r2SCAN meta-GGA predicts that zirconium tin hydride (Zr$_3$SnH) in Pm$\bar{3}$m has an energy of formation of -0.51 eV per atom.
r2SCAN meta-GGA predicts that IrSbS in P2$_1$/c has an energy of formation of -0.58 eV per atom.
Measurements on YPt (Pnma) find a formation enthalpy of -1.078 eV/atom (powder, direct synthesis calorimetry at 1473 K). rVV10 gives FeB-type YPt in Pnma an energy of formation of -1.28 eV per atom.
Experimentally, C (diamond, Fd-3m) has a formation enthalpy of 0.4532 kcal/mol (298 K, relative to graphite). HSE06+D3 predicts that carbon (C) in Immm has an energy of formation of 0.43 eV per atom.
r2SCAN+U+rVV10 predicts that cesium potassium iron bromide (CsKFe$_2$Br$_8$) in P$\bar{1}$ has an energy of formation of -1.12 eV per atom.
When MgSe (phase not stated) is measured, the formation enthalpy is -65.2 kcal/mol (298 K). HSE06+D3 predicts that B3 magnesium selenide has an energy of formation of -1.40 eV per atom.
r2SCAN meta-GGA gives BaZn(CN$_2$)$_2$ in I$\bar{4}$2d an energy of formation of -0.58 eV per atom.
r2SCAN meta-GGA predicts that titanium indium oxide (Ti$_6$In$_2$O) in C2/m has an energy of formation of -0.84 eV per atom.